Simulation summary

Within r²SCAN, Hg2ZnTe3 (mercury zinc telluride) (C2) is found to have a length of lattice vector a of 7.396 Å, a unit-cell parameter b of 4.869 Å and a unit cell dimension c of 10.33 Å.
When unstrained NbB2 (hexagonal, P6/mmm) is measured, the density is 6.97 g/cm³. When unstrained NbB2 (ε, AlB2 type, P6/mmm) is measured, a = 3.089, c = 3.3 Å. AlB2-type niobium diboride (P6/mmm) ((11-20)-plane biaxial strain: +2%) was studied in GGA-PBEsol, where its length of lattice vector a equals 3.135 Å, its unit cell dimension c equals 3.353 Å, its density ρ equals 6.763 g/cc, its ⟨d_NN⟩ equals 2.005 Å, its minimum first-shell coordination distance d_min of Nb equals 2.448 Å and its longest Nb bond length in the first coordination shell equals 2.477 Å.
In experiments on V (Im-3m), a = 3.03 Å (bcc) and the density is 5.96 g/cm³ (bcc, 298 K). body-centered cubic vanadium was studied in GGA-PBEsol, where its length of lattice vector a equals 2.959 Å, its density ρ equals 6.528 g/cc, its ⟨d_NN⟩ equals 2.563 Å, its minimum first-shell coordination distance d_min of V equals 2.563 Å and its longest V bond length in the first coordination shell equals 2.563 Å.
In experiments on Pd2Si (P-62m), a = 6.49, c = 3.45 Å (C22 type) and the density is 9.589 g/cm³ (Fe2P type, X-ray density). Within GGA-PBEsol, Pd2Si (P-62m) is found to have a length of lattice vector a of 6.483 Å, a unit cell dimension c of 3.432 Å, a density ρ of 9.607 g/cc and a ⟨d_NN⟩ of 2.460 Å.
Experimentally, TiP (P63/mmc) has a = 3.51, c = 11.75 Å (powder) and a density of 4.27 g/cm³ (X-ray). Within GGA-PBEsol, TiP (P63/mmc) is found to have a length of lattice vector a of 3.457 Å, a unit cell dimension c of 11.62 Å, a density ρ of 4.354 g/cc and a ⟨d_NN⟩ of 2.440 Å.
In experiments on PtAl (P213), the density is 12.8 g/cm³ (X-ray). CsCl-type PtAl was studied in GGA-PBEsol, where its length of lattice vector a equals 3.061 Å, its density ρ equals 12.86 g/cc, its ⟨d_NN⟩ equals 2.651 Å and its mean interatomic distance between platinum and its 8 nearest neighbouring atoms equals 2.651 Å.
Within GGA-PBEsol, B2NP (R3m) is found to have a length of lattice vector a of 2.893 Å, a unit cell dimension c of 14.42 Å, a density ρ of 3.174 g/cc, a ⟨d_NN⟩ of 1.683 Å and a smallest interatomic separation of 1.573 Å.
BeZnSeTe (P3m1) was studied in GGA-PBEsol, where its length of lattice vector a equals 3.960 Å, its unit cell dimension c equals 6.520 Å, its density ρ equals 5.268 g/cc, its ⟨d_NN⟩ equals 2.329 Å, its minimum first-shell coordination distance d_min of Be equals 2.222 Å and its longest Be bond length in the first coordination shell equals 2.432 Å.
As measured, GaP (F-43m) has a = 5.44 Å (zincblende, 298 K) and a density of 4.13 g/cm³ (zincblende, 300 K). Within GGA-PBEsol, zinc-blende GaP (F-43m) is found to have a length of lattice vector a of 5.437 Å, a density ρ of 4.162 g/cc, a ⟨d_NN⟩ of 2.354 Å, a minimum first-shell coordination distance d_min of Ga of 2.354 Å and a longest Ga bond length in the first coordination shell of 2.354 Å.
Within GGA-PBE, PbTiO2S (P4mm) is found to have a length of lattice vector a of 3.836 Å, a unit cell dimension c of 5.830 Å, a density ρ of 6.178 g/cc, a ⟨d_NN⟩ of 2.157 Å, a minimum first-shell coordination distance d_min of Pb of 2.574 Å and a longest Pb bond length in the first coordination shell of 2.574 Å.
In experiments on CsMo3Se3 (P63/m), a = 9.544, c = 4.5 Å (Tl2Mo6Se6 type, single crystal, X-ray diffraction). Within GGA-PBEsol, CsMo3Se3 (cesium molybdenum selenide) (P6_3/m) is found to have a length of lattice vector a of 9.535 Å and a unit cell dimension c of 4.471 Å.
TaVMoC2 (R3m) was studied in GGA-PBEsol, where its length of lattice vector a equals 3.023 Å, its unit cell dimension c equals 21.30 Å, its density ρ equals 10.40 g/cc and its ⟨d_NN⟩ equals 2.099 Å.